DFT results

Within r²SCAN+rVV10, SnCdAg2STe3 in Cm (-2% axial strain in the [010] direction) is found to have a mean atomic volume of 30.5 A^3/atom.
Within r²SCAN, BiSnZnNa in P2_12_12_1 is found to have a mean atomic volume of 28.1 A^3/atom.
Al6As5N in P31m was studied in GGA-PBEsol, where its mean atomic volume equals 20.1 A^3/atom.
double perovskite tricalcium tungstate was studied in r²SCAN, where its mean atomic volume equals 12.8 A^3/atom. Experiment gives Ca3WO6 (P21/c) a volume of 12.91 Å³/atom (diffraction).
Within r²SCAN, zinc-blende MnSe in F-43m is found to have a mean atomic volume of 24.9 A^3/atom. Measurements on MnSe (F-43m) find a volume of 24.64 Å³/atom (diffraction).
Al3Sb2As in Cmcm (-2.4% axial strain in the [001] direction) was studied in r²SCAN, where its mean atomic volume equals 21.4 A^3/atom.
Within r²SCAN, ZnCo2ZrHf in Imm2 is found to have a mean atomic volume of 15.4 A^3/atom.
Zr6MnRu3Al2O2 in R-3m was studied in GGA-PBEsol, where its mean atomic volume equals 15.1 A^3/atom.
Cs2HI in P4/mbm (under biaxial strain of +0.5% in the (001) plane) was studied in GGA-PBEsol, where its mean atomic volume equals 40.8 A^3/atom.
Co2Fe3 in P-3m1 was studied in GGA-PBEsol, where its mean atomic volume equals 12.2 A^3/atom.
In2Ca3Ge3 in Cmcm was studied in r²SCAN, where its mean atomic volume equals 24.8 A^3/atom.
Within DFT-LDA, barium fluosilicate in Fm-3m is found to have a mean atomic volume of 18.9 A^3/atom. In the lab, BaSiF6 (R-3m) shows a volume of 13.08 Å³/atom (diffraction).
Within r²SCAN, PtCoSr2N in P4/mmm is found to have a mean atomic volume of 20.2 A^3/atom.
Nb2S in P4/nmm (+2% axial strain in the [110] direction) was studied in HSE06+D3(BJ), where its mean atomic volume equals 16.0 A^3/atom.
Within r²SCAN, Ni2Sc5Sb in I4/mcm is found to have a mean atomic volume of 19.8 A^3/atom.
Within r²SCAN, a random solid solution of W2.5Ta2.5Si3 in I4/mcm is found to have a mean atomic volume of 15.0 A^3/atom.